First-principles data

m-hafnium(IV) oxide, barium on the hafnium site adjacent to titanium on the hafnium site by PBE0 (remark: the host may rearrange around Ba_Hf–Ti_Hf(0)) -> charge-state transition level (0/-2) referenced to the VBM 2.09 eV
21R-carborundum, pressurized to 6 GPa by revTPSS -> mh* (harmonic average over directions) 0.633 m0; vs measured: SiC (4H, P63mc) at ambient pressure: hole mass = 1 m_e (density-of-states)
KCaMnCl₅ (C2/c, no. 15) by r2SCAN+U+rVV10 -> effective mass of electrons 1.30 m0
Zr₂RuGa₃ (Cm, no. 8), (010) surface plane by DFT (r2SCAN) -> surface energy 1.53 J/m²
CuBSe₂ (C2/m, no. 12) by hybrid DFT (HSE06) -> calculated VBM–CBM gap 0.00 eV
In2Te (P-3m1), interstitial Se by r2SCAN+rVV10 -> relaxation volume of one Se interstitial 51.8 Å³, net cell magnetic moment change ΔM for one added Se atom 0.00 Bohr magnetons
TaNbVRu (F-43m) by DFT (r2SCAN) -> imaginary part of the interband dielectric function at 3 eV 22, imaginary part of the interband dielectric function at 5 eV 16
2H-ScCuO₂, uniaxial strain ∥ [0001]: -2% by DFT (PBEsol) -> energy relative to the unstrained structure 4.881 meV atom⁻¹, uniaxial stress (+ tensile, − compressive) -6.159 GPa
Sr₃CaLi₂ (P4/mmm, no. 123), keeping the Sr₃CaZn₂ lattice by hybrid DFT (HSE06) -> calculated VBM–CBM gap 0.00 eV
GdPdIn₂ (Cmcm, no. 63) by DFT (r2SCAN) -> DOS at EF 0.42 per eV per atom
Sr10FeRu4O20 (I4/m) by r2SCAN+U -> DOS at EF 0.097 per eV per atom
SrAg₂Ga₆ (Immm, no. 71) by DFT (r2SCAN) -> E_form -0.17 eV/atom
monolayer ZrNCl on TiN(110) by r2SCAN+rVV10 (remark: the sheet didn't stay whole) -> unrelaxed W_sep 1.30 J/m², equilibrium interlayer distance deq 2.37 Å, contact work function 3.11 eV, vacuum level shift on adding the 2D layer 1.43 eV
cubic Rb₂KFeF₆, (110) surface plane, top layer 2 F, then Rb₂KFeF₂ by r2SCAN+U -> occupied surface-state level above the bulk VBM 0.57 eV, average surface stress (fxx + fyy)/2 (positive in tension) 0.2 N/m
rhombohedral caesium lead fluoride by DFT (PBEsol) -> atomic volume 21.7 Å³ per atom; vs measured: volume = 21.84 Å³/atom (diffraction)
lanthanum strontium aluminate (I4mm, no. 107) by DFT (r2SCAN) -> electron Fröhlich coupling constant 2.38, binding energy of the electron polaron 166 meV, m*_pol (electron) 1.1 m0, mean longitudinal optical phonon energy 67 meV
IrPdSi₂ (P2₁/m, no. 11), (010) surface plane, 7.0-Å-thick slab by DFT (r2SCAN) -> workfunction 4.80 eV
NiMnP₂O₇ (C2, no. 5) by r2SCAN+U and HSE06 -> second-order elastic constant C46 1.0 GPa
Ti₅FeRh₄ (P4/mmm, no. 123) by DFT (r2SCAN) -> Ti 3d orbital occupancy per atom 2.8, centroid of the occupied Ti 3d PDOS (EF = 0) -2.61 eV, Fe 3d orbital occupancy per atom 6.9, centroid of the occupied Fe 3d PDOS (EF = 0) -2.23 eV, Rh 4d orbital occupancy per atom 8.3, centroid of the occupied Rh 4d PDOS (EF = 0) -3.54 eV
Ti₂AgCu (P4mm, no. 99) by DFT-LDA -> E_form -0.10 eV/atom
Sc5Ir6In (Immm) by DFT (r2SCAN) -> ρλ along the worst axis 63.9 ×10⁻¹⁶ Ω m²
Nb₃Te₄(101̄0) covered by Sn(110) by r2SCAN+rVV10 -> W_sep 1.14 J/m², shortest film–substrate distance 2.82 Å, contact potential difference (CPD) 0.876 eV
Hg₂SeO₂F₂ (P2/c, no. 13) by r2SCAN+rVV10 -> electron effective mass m* parallel to the reciprocal axis a* 0.68 m0, electron effective mass along c 3.3 m0, conduction-band effective mass along b 9.5 m0
TiS2 (P63/mmc) by hybrid DFT (HSE06) -> calculated band gap with SOC 0.55 eV; vs measured: TiS2 (P-3m1): band gap = 0.3 eV (give or take 0.1, an indirect gap, at an unstated temperature, by angle-resolved photoemission, on a nearly stoichiometric sample)